Calculated properties

- rhombohedral CdCl2 (R-3m): PBE+D3(BJ) volume 25.2 Å³ per atom [expt.: volume = 24.94 Å³/atom (diffraction)]